Crystal  Symmetry  measured  Theory  Result
AlN (aluminum nitride)  No. 160  AlN (P63mc): linear thermal expansion coefficient = 4.3 10⁻⁶/K (ceramic, 298 to 673 K, 99.8% pure), linear thermal expansion coefficient = 3.042 10⁻⁶/K (in the basal plane, 300 K, handbook value), linear thermal expansion coefficient = 4.2 10⁻⁶/K (along c, 293 to 1073 K); AlN (wurtzite, P63mc): heat capacity = 30.6 J/(mol K) (300 K)  r²SCAN  min. optical phonon freq. at Γ (imag. as negative) 145.0 cm-1; average linear CTE at 300 K 2.942 10⁻⁶/K; linear thermal expansion coefficient perpendicular to the c axis at 300 K 3.077 10⁻⁶/K; α_c at 300 K 2.672 10⁻⁶/K; thermodynamic Grüneisen parameter γ_th at 300 K 0.794; C_p(300 K) 29.68 J/(mol K)
ordered Hf0.25Zr0.75C  No. 221  -  r²SCAN  vibrational entropy S_vib at T = 50 K 1.2 J/(mol K); vibrational entropy S_vib at T = 100 K 7.2 J/(mol K); vibrational entropy S_vib at T = 200 K 22.0 J/(mol K); vibrational entropy S_vib at T = 298 K 35.2 J/(mol K); vibrational entropy S_vib at T = 600 K 65.0 J/(mol K); vibrational entropy S_vib at T = 1000 K 89.2 J/(mol K)
PaMo4O12  I4/mmm  -  r2SCAN+U  energy above the ground-state hull 120 meV per atom; Fermi-level density of states 0.21 per eV per atom; Sommerfeld parameter γ from the bare DOS at E_F 8.3 mJ/(mol K²); D_calc 5.94 g/cm^3; formation energy E_f calculated with spin–orbit coupling (SOC) -2.293 eV per atom
VSiO3  No. 15  -  r2SCAN+U  C_V at 50 K 5.5 J/(mol K); C_V at 100 K 25.5 J/(mol K); C_V at 200 K 60.5 J/(mol K); C_V at 298 K 82.0 J/(mol K); C_V at 600 K 109.0 J/(mol K); C_V at 1000 K 118.5 J/(mol K)
MgBa3Te2O9  No. 164  -  r²SCAN  energy above the ground-state hull 96 meV per atom; E_coh 4.81 eV per atom; Fermi-level density of states 0.009 per eV per atom; Sommerfeld parameter γ from the bare DOS at E_F 0.3 mJ/(mol K²); D_calc 6.44 g/cm^3; formation energy E_f calculated with spin–orbit coupling (SOC) -2.274 eV per atom
Mg4B6O12S  No. 217  -  first-order quasi-harmonic phonons in HSE06 (with r2SCAN's k-mesh correction)  HSE06 direction-averaged linear CTE at 300 K 2.7 10⁻⁶/K; HSE06 average coefficient of linear thermal expansion between 300 and 1000 K 4.8 10⁻⁶/K; HSE06-calculated mean Grüneisen constant at 300 K 0.60; isochoric temperature derivative of pressure at 300 K from the HSE06 hybrid functional 1.38 MPa/K; HSE06 bulk modulus (Reuss average) at 300 K 172.0 GPa; C_p(300 K) from HSE06 317 J/(mol K)
CaZn2Al2  I4/mmm  -  r²SCAN  energy above the ground-state hull 0.0 meV per atom; E_coh 2.78 eV per atom; Fermi-level density of states 0.34 per eV per atom; Sommerfeld parameter γ from the bare DOS at E_F 4.00 mJ/(mol K²); D_calc 3.93 g/cm^3
Ga2NiLa  No. 63  -  r²SCAN  energy above the ground-state hull 27 meV per atom; E_coh 4.21 eV per atom; Fermi-level density of states 0.50 per eV per atom; Sommerfeld parameter γ from the bare DOS at E_F 4.68 mJ/(mol K²); D_calc 7.26 g/cm^3